According to DFT-PBEsol, HfPtSi [F4̄3m] has a mean electron effective mass of 1.04 electron masses.

At the DFT-PBEsol level, a (311)-oriented surface of Nb₁₂AlSiSb₂ [Fm3̄] shows a surface energy of 2.27 J/m².

At the r2SCAN+rVV10 level, Na₂RuIrO₆ [P1̄] shows a density of 5.93 g/cm³ and a cohesive energy of 4.68 eV/atom.

According to DFT-r2SCAN, BaIn₂O₄ [Fd3̄m] has a volume of 16.1 Å³ per atom. As measured, BaIn2O4 (P21/c) has a volume of 14.68 Å³/atom (diffraction).

At the DFT-PBEsol level, Nb₃Al₅ [P4/mmm] shows a lowest optical phonon at the zone centre (negative if imaginary) of 124.1 cm⁻¹, a resistivity from phonons at 300 K (in the basal plane) of 38.76 μΩ cm, a resistivity from phonons at 300 K (along c) of 83.50 μΩ cm and an electrons' mean free path at 300 K of 4.897 nm.

At the HSE (33% exact exchange) defect energies in mass action level, SnO, doped with 10^17.5 cm⁻³ Tl, grown at 450 °C with anion share 1 (remark: in holes, at the solubility limit) shows a log10 of the doping limit per cm³ of 18.53.

At the PET-OMAD-S (machine-learned potential) level, AuSb₂ [Pa3̄] (remark: without LO-TO splitting) shows a highest zone-center phonon frequency of 158 cm⁻¹.

At the DFT (LDA) level, ordered GeS₀.₅Se₀.₅ [P4/mmm] shows a shear modulus (Hill average) of 52.64 GPa, a Young's modulus (Hill average) of 126.8 GPa, a Poisson's ratio (Hill average) of 0.204, a longitudinal speed of sound in a polycrystal of 5.231 km/s, a transverse speed of sound in a polycrystal of 3.188 km/s and an elastic Debye temperature of 382.8 K.

At the DFT-r2SCAN level, AlB2-type ZrB₂ (+1.6% uniaxial strain along [11-20], other dimensions held) shows a density of states within about 0.2 eV of the Fermi level of 0.097 states/eV per atom, a Drude plasma energy (mean over directions) of 4.406 eV, a resistivity times mean free path, ρλ (mean over directions) of 23.85 10⁻¹⁶ Ω m², an energy relative to the unstrained cell of 4.639 meV/atom and a uniaxial stress, positive in tension of 8.833 GPa.

According to DFT-r2SCAN, SrMg2Al2 [I4/mmm] has a resistivity at 300 K of a square wire 8 nm wide in r2SCAN of 25.7 μΩ cm.

At the BLYP level, BPSe₄ [I4̄] shows a formation energy of -0.09 eV per atom.

At the DFT-PBE level, the Zn_Ga defect (site 1 of 2) in ordered Ga₀.₇₅Al₀.₂₅P [P4̄m2] (8.33% Zn) shows a calculated widest gap near the Fermi level of 1.556 eV and a calculated gap between filled and empty levels of 0.000 eV.

According to DFT (LDA), defect chalcopyrite HgAl₂Se₄ has a volume of 24.4 Å³ per atom. In experiments on it, the volume is 24.99 Å³/atom (diffraction).

According to r2SCAN+rVV10, Tl2PbHfSe4 [C2/c] has a hole mass in the heaviest direction of 0.51 mₑ, a holes' distance to the next band at their edge of 1.04 eV, an electrons' least distance to the next band, among the states near their edge of 0.69 eV, a holes' least distance to the next band, among the states near their edge of 0.81 eV, a distance from the electrons' edge to the other spin's of 0.00 eV and a distance from the holes' edge to the other spin's of 0.00 eV.

According to DFT-PBEsol, CuAu-type In₀.₅Ga₀.₅P has a volume of 22.6 Å³ per atom.

At the BLYP level, zinc blende BAs (+1.6% biaxial strain in the (111) plane) shows a hole mass (harmonic mean over directions) of 0.233 m_e, an energy relative to the unstrained cell of 6.935 meV/atom and a mean in-plane stress, positive in tension of 4.682 GPa.